First-principles data

| Compound | Space group | System | measured | Method | Remark | Result |
|---|---|---|---|---|---|---|
| aragonite-type PbCO₃ | - | - | - | r²SCAN | - | Pugh's ratio B/G 2.88; longitudinal sound velocity v_L 3.83 km s⁻¹; transverse acoustic velocity 1.86 km s⁻¹; mean sound velocity v_m 2.09 km s⁻¹; θ_Debye 262 K; κ_L,min 0.74 W/m-K |
| Co₆Ge₂Si | Amm2 | - | - | r²SCAN | - | second-order elastic constant C11 250 GPa; second-order elastic constant C12 120 GPa; second-order elastic constant C13 158 GPa; second-order elastic constant C22 330 GPa; second-order elastic constant C23 168 GPa; second-order elastic constant C33 303 GPa |
| SrS2 | C2/c | - | SrS2 (C2/c): band gap 2.47 eV (nanostructure, diffuse reflectance) | HSE06 | - | calculated electronic band gap 2.51 eV |
| SrSb₂Te₄ | P2₁/m | - | - | r²SCAN | - | magnetic moment per atom 0.00 μB per atom |
| AgZn₅ | F4̄3m | - | - | PET-OMAD-S (machine-learned potential) | - | cell volume per atom 14.5 Å^3/atom |
| In5Al3PSb7 | Pm | neutral In vacancy (site 5 of 5), 32-atom cell, from the pure elements | - | LDA | doubtful: it includes the strain energy of another functional's geometry | energy of formation 2.38 eV |
| Ba₄SrGaAl₅ | P6̄m2 | - | - | r²SCAN | - | unscreened plasma frequency 1.89 eV; r.m.s. Fermi speed 3.03 ×10⁵ m/s; ρ_0λ product 47.2 ×10⁻¹⁶ Ω m²; lowest plasma frequency ω_p 1.30 eV; max. plasma freq. 2.13 eV; product of resistivity and electron mean free path along the most favourable axis 40.7 ×10⁻¹⁶ Ω m² |
| monoclinic HfO₂ | P2₁/c | (Ba_Hf–Hᵢ) defect complex | - | HSE06 | the host may rearrange around Ba_Hf(0) | E_bind for neutral pair from neutral constituents (isolated defects minus complex) 4.44 eV |
| monoclinic Co₄Al₁₃ | C2/m | - | - | r²SCAN | - | second-order elastic constant C44 64.4 GPa; second-order elastic constant C55 78.5 GPa; second-order elastic constant C66 62.5 GPa; second-order elastic constant C15 4.3 GPa; second-order elastic constant C25 10.8 GPa; second-order elastic constant C35 -9.9 GPa |
| Ca2Al2SiO7 | P21 | - | - | PBEsol, at the ground state's structure | - | Ce(III) 5d level depth below E_C (est.) 0.45 eV |
| Sc₆CuAuIn₄ | I4/mmm | biaxially strained by -3% in the (001) plane | - | r²SCAN | doubtful | energy difference ΔE with respect to the unstrained lattice 8.076 meV/atom |
| CaMgBi | I4/mmm | - | - | r²SCAN+rVV10 | - | orbital-resolved DOS at E_F for Ca 3d (eV⁻¹ per Ca atom) 0.21; orbital-resolved DOS at E_F for Bi 6s (eV⁻¹ per Bi atom) 0.009; orbital-resolved DOS at E_F for Bi 6p (eV⁻¹ per Bi atom) 0.15 |
| KNaTl₂Cl₈ | I4̄ | - | - | r²SCAN+rVV10 | - | unsigned quadrupole coupling constant (QCC) of Na 0.419 MHz; highest nuclear quadrupole resonance frequency of sodium 0.210 MHz |
| kappa-Hf₉V₄S | - | - | - | r²SCAN | - | Bader partial charge averaged over Hf sites 0.40 e; Bader partial charge averaged over V sites -0.46 e; Bader partial charge averaged over S sites -1.75 e |
| KMoF₆ | Immm | - | - | r²SCAN+U | - | cell volume per atom 23.3 Å^3/atom |
| Y2ZrIr4Ga3 | P-4m2 | - | - | r²SCAN | - | imaginary part of the interband dielectric function at 3 eV 15; imaginary part of the interband dielectric function at 5 eV 8.6 |